Calculated properties

DFT-PBEsol run on InGa5PBi5 (Pmm2) finished: bulk elastic modulus = 45 GPa
r²SCAN+U run on Ba2Fe7O18 (P-1) finished: net magnetic moment μ = 0.00 Bohr magnetons per atom
hybrid DFT (HSE06) run on MgZnSnIrSbO8 (P21) finished: volume per atom = 11.9 Å³/atom
DFT (r2SCAN) run on indium monoantimonide-IV (Cmcm) finished: phonon energy ħω below which 50% of the resistivity ρ(77 K) arises = 6.7 meV
M06-SX run on AlB2-type calcium disilicide finished: near-Fermi-level density of states (DOS, window half-width ≈ 0.2 eV) = 0.365 states/eV per atom, average Fermi velocity = 9.532 10⁵ m/s
r²SCAN+rVV10 and HSE06 run on iridium(V) fluoride (IrF5) (C2/c) finished: static relative permittivity = 4.1
hybrid DFT (HSE06) run on Hf5ZrRuS (P1) (remark: doubtful: it includes the strain energy of another functional's geometry) finished: mixing energy relative to Zr6RuS and Hf6RuS in the P-1 structure = 4.842 meV per atom
DFT (r2SCAN) run on Au3Ge2Sb2 (P-1) finished: imaginary dielectric function ε2 (interband only) at 3 eV = 7.7, imaginary dielectric function ε2 (interband only) at 5 eV = 3.4
r²SCAN+U run on Y24Cu7TiO48 (P1) finished: shear modulus G = 67 GPa, Young's modulus of elasticity = 175 GPa
DFT (r2SCAN) run on Au5Cd8 (I-43m) finished: DOS at EF = 0.14 per eV per atom
DFT (r2SCAN) run on ScZr3P4 (P2/c) finished: 450 nm reflectance = 38 %, 550 nm reflectance = 35 %, 633 nm reflectance = 34 %, 650 nm reflectance = 35 %
DFT (r2SCAN) run on Be2SnGeP4 (I-4) finished: formation energy = -0.31 eV/atom
r²SCAN+rVV10 run on CuHg2GaTe4 (I-4) finished: shear modulus G = 19.1 GPa, Young's modulus of elasticity = 50.9 GPa, lateral contraction ratio ν = 0.33, theoretical density = 7.11 g/cm^3, bulk modulus B = 49.7 GPa, elastic anisotropy index Aᵁ = 0.93
DFT-PBEsol run on Mg4GeSe5 (I4/m) finished: lowest optical phonon frequency at Γ (imaginary shown as negative) = 74.19 1/cm
WC run on strontium dioxide (SrO2) (Immm), P = 5 GPa finished: theoretical smallest direct gap = 2.356 eV
DFT-PBEsol run on La2Rh3Zn (R-3m), neutral rhodium-site vacancy (V_Rh), 24-atom simulation cell finished: near-Fermi-level density of states (DOS, window half-width ≈ 0.4 eV) = 0.514 states/eV per atom
DFT (r2SCAN) run on LaCeGeSi (Amm2) finished: Si 3p orbital occupancy per atom = 2.8, occupied Si 3p band center relative to the Fermi level = -2.43 eV
r²SCAN+rVV10 run on CH2N4 (P1) finished: formation energy = 0.15 eV/atom [measured: formation enthalpy 237.1 kJ/mol (quoted from the NIST WebBook)]
r²SCAN with HSE06 band edges run on SnNb2O6 (C2/c), Cl on O's site, site 8f at 0.07 0.08 0.59 (remark: further charges may be stable) finished: emission FWHM at 300 K for hole capture in charge state 0 = 0.50 eV
DFT (r2SCAN) run on L21 ScPd2Al finished: shear modulus G = 45 GPa, Young's modulus of elasticity = 121 GPa
HSE06 + spin-orbit coupling run on Ag3TaTe4 (P-43m), electrons finished: max. power factor/τ (T = 300 K) = 13 ×10¹⁰ W/(m K² s), max. power factor/τ (T = 600 K) = 23 ×10¹⁰ W/(m K² s), max. power factor/τ (T = 900 K) = 28 ×10¹⁰ W/(m K² s)
DFT (r2SCAN) run on PdPtZn (Pm) finished: imaginary dielectric function ε2 (interband only) at 0.5 eV = 76, imaginary dielectric function ε2 (interband only) at 0.75 eV = 50, imaginary dielectric function ε2 (interband only) at 1 eV = 33, imaginary dielectric function ε2 (interband only) at 1.25 eV = 28, imaginary dielectric function ε2 (interband only) at 1.5 eV = 25, imaginary dielectric function ε2 (interband only) at 2 eV = 18
r²SCAN + spin-orbit coupling run on PbZrS3 (Pnma) finished: intrinsic Seebeck coefficient at 900 K = -217 μV/K
r²SCAN+rVV10 run on ZrTeSe4 (P2/m) finished: shear modulus G = 20.4 GPa, Young's modulus of elasticity = 50.4 GPa, lateral contraction ratio ν = 0.23, theoretical density = 5.49 g/cm^3, bulk modulus B = 25.9 GPa, elastic anisotropy index Aᵁ = 3.4